Task: estimate the r2SCAN+rVV10 result for Mg3GaBi2 in #12.
Answer: avg. Bader vol. (Mg) 7.6 Å³, avg. Bader vol. (Ga) 29.8 Å³ and avg. Bader vol. (Bi) 46.2 Å³

Task: estimate the r2SCAN+rVV10 result for Pnnm CuSe2(101) deposited on Fm-3m TaN(100).
Answer: work of separation (WoS) 1.83 J/m2, minimum distance across the interface d_min 2.63 Å and ΔΦ (CuSe2 relative to TaN) 2.16 eV

Q: What does PET-MAD-S 1.6 (machine-learned potential) give for HgAt in #216 (using the AgAt cell parameters) (remark: without LO-TO splitting)?
A: The highest phonon wavenumber at q = 0 (without LO–TO splitting) is 99 cm^-1.

Q: What does PET-MAD-S 1.6 (machine-learned potential) give for Hg5S2Se2Te in #160?
A: The average volume per atom is 29.4 A^3/atom.

Task: estimate the MACE-MPA-0 (machine-learned potential) result for Ga2In4AsSb5 in #25.
Answer: E_form -0.14 eV/atom

Q: What does r2SCAN+rVV10 give for C17H14O3S in #2?
A: The effective mass of holes in a direction inclined at 19° to [11−1] is 2.3 m_0, the effective mass of holes in a direction inclined at 6° to [1−10] is 3.6 m_0 and the effective mass of holes in a direction inclined at 3° to [111] is 8.7 m_0.

Task: estimate the r2SCAN+rVV10 result for Al-ended Ti3AlC2(0001) with a Ca(111) overlayer.
Answer: interfacial cleavage energy 1.64 J/m2, metal–substrate work of adhesion Wa (not exceeding 2σ_metal) 1.12 J/m2, contact angle 0 deg and equilibrium interfacial distance d0 2.50 Å

Task: estimate the DFT-r2SCAN result for Mo3Cr5 in #65.
Answer: average volume per atom 14.2 A^3/atom

Q: What does DFT-r2SCAN give for Sr3Mg6In5 in #71?
A: The shear elastic modulus is 22.7 GPa, the modulus of elasticity in tension is 56.5 GPa, the Poisson ratio is 0.25, the crystal density is 4.26 g/cm³, the bulk modulus is 36.5 GPa and the AU is 1.7.

Q: What does DFT-r2SCAN give for Co2MnIn in #123?
A: The imaginary part of the interband dielectric function at 0.5 eV is 47, the imaginary part of the interband dielectric function at 0.75 eV is 35, the imaginary part of the interband dielectric function at 1 eV is 29, the imaginary part of the interband dielectric function at 1.25 eV is 26, the imaginary part of the interband dielectric function at 1.5 eV is 22 and the imaginary part of the interband dielectric function at 2 eV is 15.

In the lab, FeCr2S4 (Fd-3m) shows a volume of 17.83 Å³/atom (diffraction).
Q: What does HSEsol give for spinel FeCr2S4 in Fd-3m?
A: The average volume per atom is 17.5 A^3/atom.

Task: estimate the r2SCAN+rVV10 result for Cs2PdI2Br4 in I4/mmm (at 300 K).
Answer: κL 0.45 W/m·K, lattice thermal conductivity without isotope scattering 0.45 W/m·K, lattice contribution to the thermal conductivity with 100 nm grains 0.42 W/m·K, phonon thermal diffusivity Dph 0.39 mm²/s, ρc_v 1.16 MJ/(m³ K) and heat-capacity-weighted relative anharmonic linewidth (% of phonon frequency) 6.8

Q: What does DFT-r2SCAN give for CaBi2TiO6 in #146?
A: The computed minimum vertical band gap is 3.402 eV.

Q: What does vdW-DF-cx give for BaLaAlO4 in #107?
A: The E_form is -3.46 eV/atom.

Q: What does DFT-r2SCAN give for TiAs2O7 in #15?
A: The 2p orbital population per O atom (occupied states) is 4.9 and the occupied O 2p band center relative to the valence band maximum is -2.35 eV.

Task: estimate the r2SCAN+rVV10 result for SrSn2Sb in #123.
Answer: Fermi-level DOS projected onto Sr 4d orbitals (per eV per Sr atom) 0.33, Fermi-level DOS projected onto Sn 5s orbitals (per eV per Sn atom) 0.063, Fermi-level DOS projected onto Sn 5p orbitals (per eV per Sn atom) 0.59, Fermi-level DOS projected onto Sb 5s orbitals (per eV per Sb atom) 0.061 and Fermi-level DOS projected onto Sb 5p orbitals (per eV per Sb atom) 0.38